First-principles data

With DFT-PBEsol, we obtain for Cr₄Mo (R3̄m, no. 166) a volume of 12.0 Å³ per atom. Calculations on CsNpBS₄ (P2₁/m, no. 11) with DFT-r2SCAN yield a volume of 24.5 Å³ per atom. Calculations on BaPtIn₅ (P4/mmm, no. 123) with WC yield a volume of 25.9 Å³ per atom. Calculations on La₅IrSn₂ (Pbam, no. 55) with DFT-r2SCAN yield a volume of 32.3 Å³ per atom. With PET-OMat-S (machine-learned potential), we obtain for Sr4Cu4Bi3Sb (Imm2) a volume of 27.8 Å³ per atom. Calculations on CClN (I4mm) (at 2 GPa) with rev-vdW-DF2 yield a volume of 19.2 Å³ per atom. Measurements on CClN (Pmmn) at ambient pressure find a volume of 21.63 Å³/atom (diffraction). With DFT-r2SCAN, we obtain for CsMnCr(CN)6 (F-43m) a volume of 21.0 Å³ per atom. Calculations on Cd₂AsI (I4̄2d, no. 122) with DFT-r2SCAN yield a volume of 34.0 Å³ per atom. Calculations on Ta₅W₂ (R3̄m, no. 166) with DFT-r2SCAN yield a volume of 17.3 Å³ per atom. Calculations on In₄GaAlAs₆ (Cm, no. 8) ((001)-plane biaxial strain: +1.6%) with DFT-PBEsol yield a volume of 26.9 Å³ per atom. Calculations on AuIn₇ (Fm3̄m, no. 225) with DFT-r2SCAN yield a volume of 24.7 Å³ per atom. With DFT-PBEsol, we obtain for Ag₄AlIn₃Se₈ (C2, no. 5) a volume of 26.5 Å³ per atom. Calculations on Hf₂O (P4₂/mnm, no. 136) with DFT-HSE06 yield a volume of 15.5 Å³ per atom. Calculations on VCrPt₆ (P4/mmm, no. 123) with DFT-r2SCAN yield a volume of 14.8 Å³ per atom. Calculations on MnSTe (F4̄3m, no. 216) with HISS yield a volume of 18.4 Å³ per atom. Calculations on MgRhCuGa (F-43m) with HSE12s yield a volume of 14.0 Å³ per atom. Calculations on Fe₂Ni₃Ir (P2₁/m, no. 11) with DFT-r2SCAN yield a volume of 11.8 Å³ per atom. Calculations on Cu2ZnSiS2Se2 (Fmm2) with r2SCAN+D3(BJ)-ATM yield a volume of 19.2 Å³ per atom. With DFT-HSE06, we obtain for Ag₂Al₂SeS₃ (C2, no. 5) a volume of 22.2 Å³ per atom. Calculations on ε-Ti₂N with DFT-r2SCAN yield a volume of 12.3 Å³ per atom. Experiment gives Ti2N (P42/mnm) a volume of 12.37 Å³/atom (diffraction). Calculations on LuZr19Sb12N3Br (P312) with DFT-r2SCAN yield a volume of 20.7 Å³ per atom. With DFT-r2SCAN, we obtain for BaSi (Pnma, no. 62) a volume of 31.3 Å³ per atom. In experiments on BaSi (Cmcm), the volume is 30.97 Å³/atom (diffraction). With r2SCAN+SOC, we obtain for MgLa₂Zn₃Al₄ (P4̄m2, no. 115) a volume of 20.8 Å³ per atom. Calculations on Pd₈Pt₂Al (C2/m, no. 12) with DFT-r2SCAN yield a volume of 14.8 Å³ per atom.